DFT results

RbLiWO$_4$ (space group I$\bar{4}$), (100) slab, 11.5 Å thick film; SG4 (remark: doubtful: it includes the strain energy of another functional's geometry); surface energy 0.20 J/m2
Tc$_2$FeSi (space group Fm$\bar{3}$m); DFT-r2SCAN; bulk modulus B$_0$ 267 GPa
BaB$_4$S$_7$ (space group Pmn2$_1$); DFT-r2SCAN; G-modulus 54.3 GPa; elastic modulus 129 GPa; ν 0.19; ρ$_{calc}$ 3.35 g/cm^3; bulk modulus of elasticity 69.6 GPa; elastic anisotropy (universal index) 0.17
CoRhAl$_2$ (space group P4/mmm); DFT-r2SCAN; ε″ (interband, 0.5 eV) 43; ε″ (interband, 0.75 eV) 26; ε″ (interband, 1 eV) 26; ε″ (interband, 1.25 eV) 23; ε″ (interband, 1.5 eV) 20; ε″ (interband, 2 eV) 16
LiGe$_2$N$_3$ (space group Cmc2$_1$); DFT-HSE06; computed bandgap 4.38 eV [measured: band gap = 4.16 eV]
Hf$_5$Ir$_4$Pd (space group P4/mmm); optPBE-vdW; ΔH$_f$ -0.87 eV atom⁻¹
Sr$_2$ZnO$_3$ (space group Pnma); DFT-r2SCAN; effective mass of holes in the c direction 2.6 m_e; hole effective mass along the a axis 2.9 m_e; m*$_h$,b 4.7 m_e
Sr$_2$TmReO$_6$ (space group Fm$\bar{3}$m); DFT-r2SCAN; real part of the dielectric function at 633 nm 3.5; imaginary part of the dielectric constant at a wavelength of 633 nm 0.06
CdPdF$_6$ (space group R$\bar{3}$), F-site vacancy; r2SCAN with HSE06 band edges; (+1/0) level relative to the valence band maximum 1.56 eV; donor ionization energy (+1/0) 2.52 eV; acceptor ionization energy (0/-1) 3.68 eV; (0/-1) level's depth below the conduction band minimum 0.41 eV
BaMg$_5$Si$_3$ (space group Cmcm); r2SCAN + SOC (remark: The undoped crystal's own electrons and holes change the coefficient by 10 μV/K or more up to 10¹⁹ per cm³ at 300 K, up to 10²⁰ at 600 K and up to 10²⁰ at 900 K, and the second set's often at heavier doping and lower temperature too. Those values, of which some even have their sign reversed, hang on the overlap, and on giving electrons and holes the same relaxation time. r2SCAN can close a real gap. HSE06 gives these bands a gap of 0.07 eV); intrinsic conductivity per unit relaxation time (σ/τ) at T = 300 K 3.0 ×10¹⁸ per Ω m s; intrinsic conductivity per unit relaxation time (σ/τ) at T = 600 K 7.8 ×10¹⁸ per Ω m s; intrinsic conductivity per unit relaxation time (σ/τ) at T = 900 K 14 ×10¹⁸ per Ω m s
RuCuTi2 (space group Fm-3m); optB88-vdW; wavenumber of the lowest-lying optical phonon at the Brillouin zone centre (negative if imaginary) 136.3 cm-1
Cs$_4$CaMg$_3$F$_{12}$ (space group R$\bar{3}$m), T = 600 K; DFT-r2SCAN; 100 × F$_{cubic}$/F$_{harmonic}$ at classical thermal displacements 30; 4ph percentage of the scattering rate of heat-carrying modes 17; percentage contribution of tunneling to thermal conductivity 39
LiAg3Ru2O6 (space group C2/m); DFT-r2SCAN; average phonon wavenumber 321 cm-1; Debye temp. (from avg. phonon frequency) 616 K; largest gap in the vibrational density of states (VDOS) 26 cm-1; vibrational energy at 0 K 59.7 meV per atom; specific heat c$_v$ at 298 K 0.379 J/(g K)
Zr$_3$N$_2$ (space group Immm); DFT (LDA); DOS near E$_F$ (about ±0.4 eV) 0.444 states/eV per atom
HfTi5Pd6 (space group Cmmm); DFT-r2SCAN; density of states at the Fermi level with spin-orbit coupling 0.81 per eV per atom
TlHgMnCl$_5$ (space group C2/c); DFT-HSE06; computed E$_g$ (direct) 3.25 eV; computed E$_g$ (with SOC) 3.11 eV
Lu$_3$Se$_4$ (space group C2/m); r2SCAN+rVV10; ΔH$_f$ -2.05 eV atom⁻¹
D022 NbAl3 (space group I4/mmm); DFT-HSE06; atomic volume 15.7 Å³ per atom
Ca6N2Te3 (space group R-3c); r2SCAN+rVV10; CBM effective mass 1.20 m_e
AgTeS (space group P1); r2SCAN+rVV10 shifted to the HSE06 gap; refractive index (589 nm, 35° from c) 4.84; refractive index at 589 nm in a direction 28° from the b axis 4.16; refractive index at 589 nm in a direction 30° from the a axis 4.06
a-Sr$_{0.9}$Mg$_{0.1}$O/gallium nitride heterojunction; r2SCAN with hybrid band edges (remark: a learned potential made the glass); hole tunneling barrier 0.228 eV
V$_5$CrGa$_3$N$_3$ (space group C2/m), u: 5.5, double counting: following, bands: r2scan, kelvin: 600; r2SCAN+DMFT at 600 K with U = 5.5 eV; spectral weight on magnetic ions normalised to the total at the poorer edge of the DMFT energy gap, assigned 0 if there is no gap or a broad band sets it 0.00 %
La$_6$InBi$_2$Te$_3$ (space group C2/m); r2SCAN+rVV10; density of states at the Fermi level 0.37 per eV per atom
orthorhombic antiperovskite Ca$_3$PN; DFT-r2SCAN; Fröhlich α (electrons) 1.34; stabilisation energy of the electron polaron 63 meV; e⁻ polaron eff. mass 0.68 m_e; Frohlich coupling strength for holes 1.51; hole polaron binding energy 72 meV; polaron mass for holes 0.93 m_e